Calculated properties

r²SCAN+rVV10 predicts that CsRb2Sb2Br9 (P-3m1) has a cell volume per atom of 35.9 Å3/atom. r²SCAN predicts that Sr2PdIn3 (Cm) has a cell volume per atom of 27.7 Å3/atom. r²SCAN+rVV10 gives Ag2InSnCl8 (P2/m) a cell volume per atom of 25.1 Å3/atom. r²SCAN gives LiHgBiF6 (P3) a cell volume per atom of 12.2 Å3/atom. r²SCAN predicts that In3ScO6 (R-3) has a cell volume per atom of 12.9 Å3/atom. r²SCAN predicts that Ti2CrPt (Fm-3m) has a cell volume per atom of 14.5 Å3/atom. r²SCAN predicts that CaMg2N2 (P-3m1) has a cell volume per atom of 13.0 Å3/atom. r²SCAN+U gives Sr6CuRu2O12 (C2/m) a cell volume per atom of 13.8 Å3/atom. r²SCAN gives K2UO2S2 (C2/m) a cell volume per atom of 23.1 Å3/atom. r²SCAN gives Li7TaO6 (R3) a cell volume per atom of 9.1 Å3/atom. r²SCAN predicts that LaScIrO6 (P-31c) has a cell volume per atom of 13.9 Å3/atom. r²SCAN gives NaYRuH6 (F-43m) (-1.6% biaxial strain in the (111) plane) a cell volume per atom of 9.3 Å3/atom. r²SCAN+D4 predicts that Cd2In3GaO8 (R-3m) has a cell volume per atom of 13.1 Å3/atom. MACE-MPA-0+D3(BJ) (machine-learned potential) gives LuScH2ClI3 (P3m1) a cell volume per atom of 22.2 Å3/atom. r²SCAN gives CuPdSe (C2/m) a cell volume per atom of 16.3 Å3/atom. HSE predicts that AgCd (P4/mmm) has a cell volume per atom of 19.2 Å3/atom. Measurements on AgCd (Pm-3m) find a volume of 18.46 Å³/atom (diffraction).